| Crystal | Space group | Case | Method | Remark | Result | experimental value |
|---|---|---|---|---|---|---|
| NaLi3Br4 | Pm-3m | - | DFT (PBE) | doubtful | hole mass (harmonic mean over directions) 0.941 m_e | - |
| AgK2As | Cmcm, No. 63 | - | r2SCAN meta-GGA | - | electronic permittivity 6.27 | - |
| EuTiNbO6 | P212121 | - | r2SCAN meta-GGA | - | density 5.95 g/cm³; energy above competing phases 14 meV/atom; cohesive energy 6.57 eV/atom | - |
| Fe3AlO6 | P-31c | - | r2SCAN+U | - | net moment 0.5 μB/atom | - |
| Mo2FeS4 | C2/c, No. 15 | - | r2SCAN, averaged at 300 K | - | mean hole mass 1.58 mₑ | - |
| chromium(III) fluoride (CrF3) | R-3c, No. 167 | - | r2SCAN+U | - | net moment 0.0 μB/atom | - |
| ZnSc | Fd-3m, No. 227 | on the lattice of LiZn | DFT (PBEsol) | - | mean distance to the nearest neighbour 2.624 Å; mean distance from the Sc site to its 8 nearest neighbours 2.624 Å | - |
| zinc-blende InP | F-43m | -2.25% uniaxial strain along [001] | GW (G0W0@LDA) | - | computed smallest direct gap 1.190 eV | InP (F-43m): band gap = 1.3 eV (p-type) |
| MnBF6 | P-1, No. 2 | - | r2SCAN+U+rVV10 | - | energy of formation -2.9 eV/atom | - |
| KCs3HBr5 | P6_3/m, No. 176 | - | HSE06 hybrid DFT | - | computed band gap 5.7 eV | - |
| silver(II) oxide (AgO) | P4_2/mmc, No. 131 | wavelength: 633, thickness: 200 | DFT (PBEsol) | - | contrast of the reflectance between polarisations at 633 nm 16 points | - |
| thorium silicate (ThSiO4) | I4_1/amd, No. 141 | - | r2SCAN0 | - | volume 13 Å³/atom | volume = 13.45 Å³/atom (diffraction) |
| rock salt zirconium nitride | - | - | PET-MAD-S 1.6 (machine-learned potential) | - | energy of formation -2.0 eV/atom | formation enthalpy = -368.4 kJ/mol (B1) |
| barium sulfate (BaSO4) | I4_1/amd, No. 141 | - | r2SCAN meta-GGA | - | density 4.48 g/cm³; cohesive energy 5.14 eV/atom | BaSO4 (Pnma): cohesive energy = 2929 kJ/mol (298.15 K, enthalpy of atomisation at 298 K); BaSO4 (rhombic, Pnma): density = 4.5 g/cm³ |
| Fe2KS3 | Cmcm, No. 63 | - | r2SCAN meta-GGA | - | largest atomic moment 3.07 μB; magnetisation 0.00 T | - |
| tin monoxide (SnO) | Pmn2_1, No. 31 | ultrathin sheet, 2 layers | PBE+D3(BJ) | - | cleavage energy 0.4 J/m2 | - |
| NiMoWNb | F-43m, No. 216 | - | DFT (PBEsol) | without LO-TO splitting | top optical phonon 228 cm-1 | - |
| MnCsP | P4/nmm, No. 129 | - | r2SCAN+rVV10 | - | density 4.60 g/cm³; energy above competing phases -123 meV/atom; cohesive energy 3.28 eV/atom | - |
| B1 neodymium monosulfide | - | - | DFT (PBE) | - | volume 24 Å³/atom | volume = 23.33 Å³/atom (diffraction) |
| GaZnYb | P6_3/mmc, No. 194 | - | r2SCAN meta-GGA | - | net moment 0.0 μB/atom | - |
| RbSb4F13 | I4/m, No. 87 | - | HSE06 hybrid DFT | - | computed least direct gap 6.22 eV | - |
| TaHgS2 | Pbcm, No. 57 | - | r2SCAN+rVV10 | - | least plasma energy over polarisations 1.00 eV; share of sunlight that a flat surface absorbs 63 %; plasmonic quality −ε1/ε2 at 633 nm 0.00; reflectance at 633 nm 29 %; transmittance of daylight through a film 10 nm thick 64 %; contrast of the reflectance between polarisations at 633 nm 29 points | - |
| rock-salt LaSe | Fm-3m | +0.5% biaxial strain in the (001) plane | PET-OMat-S (machine-learned potential) | without LO-TO splitting | top optical phonon 176 cm-1 | - |
| silicon-I | - | at 2 GPa | SCC-DFTB (tight binding) | - | volume 20 Å³/atom | Si (Fd-3m) at ambient pressure: volume = 20.02 Å³/atom (298 K, diffraction) |
| Al2Cs2As2O7 | Imm2, No. 44 | - | r2SCAN meta-GGA | - | net moment 0.0 μB/atom | - |
| potassium hexaboride (KB6) | Pm-3m, No. 221 | - | r2SCAN meta-GGA | - | volume 11 Å³/atom | - |
| Sn2Ga2La | P4/nmm, No. 129 | - | DFT (PBE) | - | density 6.51 g/cm³; energy above competing phases 204 meV/atom; cohesive energy 3.44 eV/atom; states at Fermi level 0.63 per eV per atom | - |
| D022-Ga3Ti | - | +1% biaxial strain in the (001) plane | rev-vdW-DF2 | - | density of states within about 0.2 eV of the Fermi level 0.393 states/eV per atom; mean Fermi velocity 5.165 10⁵ m/s; energy relative to the unstrained cell 2.221 meV/atom; mean in-plane stress, positive in tension 2.396 GPa | - |
| AlB2-type vanadium diboride | - | - | r2SCAN meta-GGA | - | volume 8 Å³/atom | volume = 7.93 Å³/atom (295 K, diffraction) |
| Li4Mg2CS2 | P-3m1 | - | r2SCAN+rVV10 | - | net moment 0.0 μB/atom | - |
| SnSi3 | R3m, No. 160 | - | PET-OMAD-S (machine-learned potential) | - | volume 23 Å³/atom | - |
| CdPbSe2 | R-3m, No. 166 | - | DFT (PBEsol) | doubtful | mean electronic relative permittivity 16.58; mean lattice thermal conductivity at 300 K 1.266 W/(m K); lattice thermal conductivity across the c axis at 300 K 1.211 W/(m K); lattice thermal conductivity along the c axis at 300 K 1.375 W/(m K); mean lattice thermal conductivity at 300 K with a single isotope of each element 1.269 W/(m K); long-wavelength refractive index (mean over directions) 4.072 | - |